compound  space group  system  theory  remark  result  measured
CaPdPtIn  #216  -  r2SCAN  -  Pd 4d PDOS per atom integrated over occupied states 9.5; mean energy of the filled palladium 4d states measured from the Fermi level -2.83 eV; Pt 5d PDOS per atom integrated over occupied states 9.3; mean energy of the filled platinum 5d states measured from the Fermi level -2.98 eV; In 5s PDOS per atom integrated over occupied states 1.3; mean energy of the filled indium 5s states measured from the Fermi level -5.95 eV  -
Tl3Pb2UTe6  C2/m  -  r2SCAN+rVV10  -  magnitude of the U spin magnetic moment with spin-orbit coupling 1.59 μB  -
MgZnSeS  P3m1  -  r2SCAN  -  elastic constant C11 97.4 GPa; elastic constant C12 49.1 GPa; elastic constant C13 39.7 GPa; elastic constant C33 105 GPa; elastic constant C44 19.2 GPa; elastic constant C14 -1.3 GPa  -
Hg3ZrO2F6  #164  -  r2SCAN+rVV10  -  me* in the ab plane 0.56 m₀; effective electron mass in the c direction 1.2 m₀  -
CsZnGaBr4  P21/m  -  r2SCAN+rVV10  -  average volume of cesium atoms by Bader partitioning 38.4 Å^3; average volume of zinc atoms by Bader partitioning 13.1 Å^3; average volume of gallium atoms by Bader partitioning 25.4 Å^3; average volume of bromine atoms by Bader partitioning 37.6 Å^3  -
FeSnOS  #129  -  r2SCAN  -  bulk elastic modulus 61 GPa  -
β-GeSe2  P21/c  holes  r2SCAN + spin-orbit coupling  -  maximum PF/τ at room temperature 6.5 ×10¹⁰ W/(m K² s); maximum PF/τ at 600 K 8.3 ×10¹⁰ W/(m K² s); maximum PF/τ at 900 K 7.9 ×10¹⁰ W/(m K² s)  -
HgBiAsSe  #160  using the HgInAsSe cell parameters  r2SCAN  -  DOS within ~0.2 eV of EF 0.164 states/eV per atom; average electron speed at the Fermi level 3.112 10⁵ m/s  -
Hg4S2SeTe  #121  -  PET-MAD-S 1.6 (machine-learned potential)  -  volume 29 Å³/atom  -
In7As2Bi5  #160  using the In7As2Sb5 cell parameters  HISS+SOC  -  calculated E_gap 0.0 eV  -
CaLaAlHfO6  #7  -  r2SCAN  -  bulk elastic modulus 187 GPa  -
ZnAlON  Pca21  -  r2SCAN  signs depend on the cell's orientation  piezoelectric matrix element e15 (stress-charge form) 0.66 C/m2; piezoelectric matrix element e24 (stress-charge form) 0.24 C/m2; piezoelectric matrix element e31 (stress-charge form) 0.34 C/m2; piezoelectric matrix element e32 (stress-charge form) -0.10 C/m2; piezoelectric matrix element e33 (stress-charge form) -0.81 C/m2  -
Sn5S2Te3  #8  -  LDA  -  lowest zone-centre optic mode frequency (negative when imaginary) 34.59 cm⁻¹  -
monoclinic HfO2  P21/c  La on Hf's site next to La on Hf's site  HSE06  -  pair binding energy for Fermi level in the middle of the gap (energy cost of separating the pair) -0.07 eV; pair binding energy for Fermi level at the conduction band minimum (energy cost of separating the pair) -0.07 eV  -
CoNi3  I4/mmm  on the lattice of PtNi3  r2SCAN  -  single-crystal elastic constant C13 98.33 GPa; single-crystal elastic constant C33 183.6 GPa; single-crystal elastic constant C44 83.47 GPa; maximum local spin moment 2.167 μB; Poisson's ratio (Hill) 0.349  unstrained CoNi3 (alloy, Fm-3m): ordered moment = 1.9 μB (for Co, neutron diffuse scattering)
CdZr4(PO4)6  #148  hole carriers  HSE06 + spin-orbit coupling  -  maximum PF/τ at room temperature 4.7 ×10¹⁰ W/(m K² s); maximum PF/τ at 600 K 5.0 ×10¹⁰ W/(m K² s); maximum PF/τ at 900 K 5.0 ×10¹⁰ W/(m K² s)  -
vanadium(III) phosphate  #186  -  r2SCAN+U  -  energy above hull (E_hull) 157 meV atom⁻¹; volumetric mass density 2.01 g/cm³  -
Y2V2O7  P-1  at 300 K  r2SCAN+U  -  lattice thermal conductivity along the a axis 6.5 W/(m·K); b-direction phonon thermal conductivity kph 6.4 W/(m·K); κph ∥ c 6.6 W/(m·K)  -
Ti3AlN(100) on SrZn2As2(10-11)  -  -  r2SCAN+rVV10 with HSE06 band edges  this method failed a lab check: a barrier's change between two metals on one substrate  φBn 0.425 eV; φBp 0.662 eV  -
Fr2BaNb2O7  C2/m  -  r2SCAN  -  principal EFG component Vzz at the Nb site -11.6 ×10²¹ V/m²; ηQ(Nb) 0.15; absolute value of the nuclear quadrupole coupling constant of niobium 90.0 MHz; highest pure quadrupole resonance frequency of niobium 15.0 MHz  -
NaFeS2  #140  -  r2SCAN  -  volume 19 Å³/atom  NaFeS2 (I222): volume = 22.84 Å³/atom (diffraction)
Sc3IrB7  Cmcm  -  r2SCAN  -  unscreened Drude plasma energy 2.49 eV; minimum unscreened ħω_p over polarizations 2.12 eV; energy of the lowest plasmon mode 20.33 eV; absorptance averaged over the solar spectrum in the opaque limit 53 %; visible transmittance T_vis at a film thickness of 10 nm 30 %; spectral extent of optical hyperbolicity 0.00 eV  -
BaSrBiMgO6  F-43m  -  r2SCAN  -  CIE 1976 lightness 32; CIELAB a* -4; b* (CIELAB color) -12; CIELAB chroma C* 13  -
rhombohedral BiAlO3  -  -  r2SCAN  without LO-TO splitting  highest phonon wavenumber at q = 0 (without LO–TO splitting) 743 cm⁻¹  -
Nb2VPt  P42/mmc  spins alternating (100) planes  PBEsol  -  DOS within ~0.4 eV of EF 1.169 states/eV per atom; spin polarisation near the Fermi level 2.25 %; maximum local spin moment 0.128 μB; relative energy vs. FM start -4.44 meV per V atom  -
Li3HoEr2Se6  C2/m  -  HSE06  4f levels left out  calculated E_gap 2.4 eV  -
SrAg2GeSe2S2  C2  -  r2SCAN  signs depend on the cell's orientation  d34 coefficient 14.4 pC/N; d36 coefficient -0.6 pC/N  -
3C-silicon carbide  #216  aluminum-on-silicon substitution neighboring a boron-on-silicon substitution (Al_Si–B_Si)  HSE06  shallow levels aren't counted  most positive stable charge state 0 e; minimum stable defect charge q -2 e  -
largely disordered MgNb on amorphous HfO2 with 4.5 O/nm² between them  -  -  r2SCAN with HSE06 band edges  a learned potential made the glass; doubtful  φBp 4.52 eV  -
UTcC2(111) slab  #62  terminated by C (out of UC) over U, Tc, C, Tc, U (out of UC) and 4 C  r2SCAN  -  displacement of surface carbon atoms away from the middle of the slab -0.26 Å  -
iron diboride  #194  -  AM05  -  DOS within ~0.2 eV of EF 0.443 states/eV per atom  -
junction between In0.4375Al0.125Ga0.4375P and germanium grown on Ge(110)  -  -  HSE06 + spin-orbit coupling  -  ΔEv (In0.4375Al0.125Ga0.4375P relative to Ge) -1.095 eV; calculated energy gap of In0.4375Al0.125Ga0.4375P 2.121 eV; calculated energy gap of Ge 0.716 eV  -